Simulation summary

LuZrO3F (space group R3m) by r2SCAN → volume 11.6 Å³ per atom
Ba4La(BO3)3Te (space group C2221) by r²SCAN+rVV10 → volume 17.3 Å³ per atom
yttrium tungstate (Y2W3O12) (space group C2/c) by r²SCAN0 → volume 17.4 Å³ per atom
TaCoAu (space group Cmcm) by r2SCAN → volume 15.2 Å³ per atom
Na2TiCrS4 (space group P2/m) by HSE06 → volume 18.4 Å³ per atom
CoNi5Cu10 (space group Cmmm) by r2SCAN → volume 11.1 Å³ per atom
Na2SbAs4P (space group I-4) by r²SCAN+rVV10 → volume 26.1 Å³ per atom
TaWMoRh (space group P4mm) by r2SCAN → volume 15.8 Å³ per atom
L12 TaIr3 by LDA → volume 14.3 Å³ per atom [expt.: volume 14.70 Å³/atom (diffraction)]
HfIr3Ga2 (space group P4/mmm) by r2SCAN → volume 14.9 Å³ per atom
IrPS (space group P2_1/c) by r2SCAN → volume 15.7 Å³ per atom
Sr4Bi2Te (space group I-42d) by r²SCANh → volume 36.9 Å³ per atom
Ce2GeSi (space group P21/m) by r2SCAN → volume 25.1 Å³ per atom
ScPd6Tl (space group P4/mmm) by r2SCAN → volume 16.1 Å³ per atom
Y3Pd4Sn4 (space group Immm) by r2SCAN → volume 21.6 Å³ per atom
Pt3Al2 (space group I4/mmm) by r2SCAN → volume 14.6 Å³ per atom